Calculated properties

Within r2SCAN meta-GGA, hexagonal Pb3NiZr5 (space group No. 193) is found to have a density of 9.63 g/cm³, an energy above the lowest-energy combination of other phases of -10 meV/atom, a cohesion energy of 5.04 eV per atom and a DOS(EF) of 0.84 per eV per atom.

CoNiBeSi2 (space group P3m1) was studied in r2SCAN meta-GGA, where its V/N equals 11.0 Å³ per atom.

NbIr (space group P4/mmm) was studied in r2SCAN meta-GGA, where its Debye temperature from elastic wave velocities equals 360.7 K.

tetragonal AlNbC (space group No. 129) was studied in revPBE, where its formation energy per atom equals -0.27 eV per atom.

K2Nb2WO9 (space group P21/m) was studied in r2SCAN meta-GGA, where its density equals 5.41 g/cm³ and its cohesion energy equals 6.04 eV per atom.

Within DFT (PBEsol), tetragonal AlRu2Mg2 (space group No. 139) (wavelength: 633, thickness: 10) is found to have a minimum plasma energy over polarizations of 3.10 eV, an Ep,mid/Ep,max of the three principal plasma energies of 1 and an imaginary part of the interband dielectric function averaged over 800–2500 nm of 26.6.

Within r2SCAN meta-GGA, Sr2ScTaO6 (space group C2/m) is found to have a total (electronic + ionic) dielectric constant of 34.3.

Within DFT (PBEsol), tetragonal Ru2NbTaSb2 (space group No. 115) is found to have a V/N of 19.1 Å³ per atom.

Within r2SCAN meta-GGA, orthorhombic ZnCuAgO4 (space group No. 74) is found to have a density of 5.88 g/cm³, an energy above the lowest-energy combination of other phases of 124 meV/atom and a cohesion energy of 3.44 eV per atom.

Within DFT (PBEsol), MgCu2-type Al2Ca is found to have a formation energy per atom of -0.34 eV per atom. In the lab, it shows a formation enthalpy of -100 kJ/mol.

Within r2SCAN meta-GGA, orthorhombic SnKAs (space group No. 31) is found to have a V/N of 32.2 Å³ per atom. In the lab, SnKAs (P63mc) shows a volume of 31.13 Å³/atom (diffraction).

Re substituting for Ta (7-fold site) in orthorhombic NbTa3O10 (space group No. 25) (1 in every 6 substituted) was studied in DFT (PBE) (remark: doubtful: the moment doesn't fit the electron count, so bands are partly filled on this k-mesh), where its total spin moment ms of the cell equals 1.333 Bohr magnetons and its maximum atom-resolved spin moment equals 0.878 Bohr magnetons.

Within optB86b-vdW, trigonal SbAsTe3 (space group No. 156) is found to have a net magnetic moment μ of 0.00 μB per atom.

Li2CaNH (space group P3m1) was studied in r2SCAN meta-GGA, where its density equals 1.84 g/cm³, its energy above the lowest-energy combination of other phases equals 38 meV/atom and its cohesion energy equals 3.09 eV per atom.

Within DFT (PBE), the hexagonal Cu2Ba (11-20) surface (space group No. 191) is found to have an electron work function of 2.76 eV.

W (space group Im-3m) was studied in DFT (PBEsol), where its V/N equals 15.7 Å³ per atom. Measurements on it find a volume of 15.85 Å³/atom (298 K, diffraction).

Within r2SCAN meta-GGA, orthorhombic K2C2O5 (space group No. 38) is found to have a V/N of 14.5 Å³ per atom.

Within PET-OMat-S+D3(BJ) (machine-learned potential), a freestanding sheet of GaScS3 (parallel bilayer, S-on-Ga stacking) is found to have an interlayer binding energy Eb of the two sheets of 0.433 J/m2.

Within optB86b-vdW, rhombohedral YSiTe3 (space group No. 148) is found to have a V/N of 32.6 Å³ per atom.

Within DFT (PBE), gamma titanium monoaluminide (remark: doubtful: the cell and its end members may not have kept one structure) is found to have a ΔH_mix from the Fm-3m end members Al and Ti of -441.7 meV/atom.

Within DFT (PBE), tetragonal Si5C4Ge (space group No. 82) is found to have an elastic constant C13 of 101.0 GPa, an elastic constant C33 of 307.7 GPa, an elastic constant C44 of 176.1 GPa, a Poisson's ratio (Hill) of 0.174, an empirically estimated Vickers hardness of 21.03 GPa and a longitudinal wave velocity of the polycrystalline aggregate of 9.978 km s⁻¹.

orthorhombic CdAg2GeO4 (space group No. 31) was studied in r2SCAN+rVV10, where its density equals 6.63 g/cm³, its energy above the lowest-energy combination of other phases equals 59 meV/atom and its cohesion energy equals 3.95 eV per atom.

Within r2SCAN meta-GGA, La2MoO6 (space group I-42m) is found to have a V/N of 16.6 Å³ per atom. Experimentally, it has a volume of 14.85 Å³/atom (diffraction).

SrCaSi (space group P-62m) was studied in r2SCAN meta-GGA, where its V/N equals 30.4 Å³ per atom. Experiment gives SrCaSi (Pnma) a volume of 30.63 Å³/atom (diffraction).